Compound	Space group	System	Theory	Remark	Result	observed
ordered IrIn0.2Al0.8	P4/mmm, #123	-	GGA-PBEsol	-	bulk modulus 231 GPa	-
KSCN	Pbcm	-	r²SCAN	-	formation energy -0.53 eV per atom	formation enthalpy = -203.4 kJ/mol, or -0.527 eV/atom (298 K)
Pt4Ni6LiAu intermetallic	I4/mmm, #139	on the lattice of Pt4Pd6LiAu	r²SCAN	-	density of states within about 0.4 eV of the Fermi level 1.021 states/eV per atom; spin polarisation near the Fermi level -66.56 %; largest spin moment on one atom 1.001 μB	-
Au5Cu	P-62m	-	HSEsol	-	calculated band gap 0.00 eV	-
kesterite-type Cu2ZnSnSe4	-	at 6 GPa	GGA-PBEsol	-	lowest optical phonon at the zone centre (negative if imaginary) 44.89 cm⁻¹; mean lattice thermal conductivity at 300 K 5.519 W/(m K); lattice thermal conductivity across the c axis at 300 K 5.548 W/(m K); lattice thermal conductivity along the c axis at 300 K 5.458 W/(m K); mean lattice thermal conductivity at 300 K with a single isotope of each element 5.620 W/(m K)	Cu2ZnSnSe4 (I-4): thermal conductivity = 3.75 W/(m K) (at slightly above 300 K, on a pressed powder); Cu2ZnSnSe4 (I-4) at ambient pressure: thermal conductivity = 3.3 W/(m K) (300 K)
LiInS2	P-4m2	-	PET-MAD-S 1.6+D3(BJ) (machine-learned potential)	-	lowest optical phonon at the zone centre (negative if imaginary) 96.13 cm⁻¹	-
LN-type ZnTiO3	-	Ti 2p3/2 XPS peak	HSE06	-	binding energy from the valence band top 455.25 eV	-
BaIr2Ga5 intermetallic	Immm, #71	-	GGA-PBEsol	-	density of states within about 0.2 eV of the Fermi level 0.453 states/eV per atom; shear modulus (Hill average) 35.79 GPa; Young's modulus (Hill average) 88.55 GPa; Poisson's ratio (Hill average) 0.237; longitudinal speed of sound in a polycrystal 3.340 km/s; transverse speed of sound in a polycrystal 1.961 km/s	-
Au5Al2Bi intermetallic	Immm, #71	-	r²SCAN	-	colour CIELAB (L*) 87; colour CIELAB (a*) 0.00; colour CIELAB (b*) 3; colour CIELAB (C*) 3	-
LiSrAlSb2	P3m1	-	r2SCAN + spin-orbit coupling	-	valence spin splitting 0.00 meV; conduction spin splitting 0.00 meV; conduction spin splitting coefficient α 0.17 eV Å	-
Ca2Pt2Cu intermetallic	Immm, #71	-	r²SCAN	-	nearest neighbours (Pt–Cu) 2.56 Å; nearest neighbours (Ca–Pt) 2.96 Å	-
HgIn2F2 (mercury indium fluoride)	I4/mmm, #139	-	r²SCAN	-	formation energy -1.47 eV per atom	-
Cu4SnGe	Cmcm	-	r²SCAN	-	width of hyperbolic range 0.00 eV; mean interband ε2 from 800 to 2500 nm 53	-
SnSSe	P3m1, #156	P at the Se position (site 4 of 4), 8.33% P	BLYP+D3	-	largest spin moment on one atom 0.430 μB	-
Ca2Sc2Si2O	I4/mmm, #139	-	r²SCAN	metallic, and in good metals electrons carry most of the heat	bulk over shear modulus 1.36; longitudinal sound speed 7.26 km/s; transverse sound speed 4.42 km/s; mean sound speed 4.89 km/s; Debye temperature 532 K; minimum lattice thermal conductivity 1.2 W/(m K)	-
Ba2Sr3Nb10O30 (barium strontium niobium oxide)	P1, #1	-	HSE06	-	calculated least direct gap 4.17 eV; calculated band gap with spin-orbit coupling 3.61 eV	Ba0.4Sr0.6Nb2O6 (tetragonal tungsten bronze, P4bm): band gap = 3.35 eV (ceramic, UV-visible absorption); Sr0.6Ba0.4Nb2O6 (alloy, tetragonal tungsten bronze, P4bm): optical gap = 3.85 eV (single crystal, spectroscopic ellipsometry)
amorphous Ge49Te51	-	-	r2SCAN+rVV10	a learned potential made the glass	density 5.524 g/cm³; Young's modulus 29.996 GPa; mean coordination 2.988; mean bond length 2.698 Å; formation energy 0.065 eV/atom	-
Ba2Ge (barium germanide)	Pnma, #62	vacant Ge site	r2SCAN with HSE06 band edges	further charges may be stable	transition level above valence band (+2/+1) 0.30 eV; transition level below conduction band (+2/+1) 0.02 eV; transition level above valence band (+1/0) 0.31 eV; transition level below conduction band (+1/0) 0.00 eV	-
Cu9Ga2Ge	P4/mmm	-	r²SCAN	-	plasma frequency 7.65 eV; rms Fermi velocity 9.86 ×10⁵ m/s; resistivity times mean free path 8.61 ×10⁻¹⁶ Ω m²; lowest plasma frequency 7.40 eV; highest plasma frequency 7.77 eV; resistivity times mean free path along best axis 8.29 ×10⁻¹⁶ Ω m²	-
NaInSe2	R-3m	-	PBE0	-	calculated least direct gap 2.78 eV	-
ScNi2Si3	I4/mmm	-	MS1	-	density of states within about 0.4 eV of the Fermi level 0.448 states/eV per atom	-
half-Heusler ZrRhSb	-	-	a fit to the RPA's screening (on r2SCAN's bands)	-	inverse range of the screening 1.39 Å⁻¹	-
Ta2Ru5CuB2	P4/mbm	-	r²SCAN	-	mean Bader charge (Ta) 1.49 e; mean Bader charge (Ru) -0.48 e; mean Bader charge (Cu) -0.02 e; mean Bader charge (B) -0.29 e	-
cubic BAs	F-43m	As on B's site next to interstitial H	HSE06	-	transition level above valence band (+1/0) 1.57 eV; transition level below conduction band (+1/0) 0.25 eV; transition level above valence band (0/-1) 1.68 eV; transition level below conduction band (0/-1) 0.14 eV	-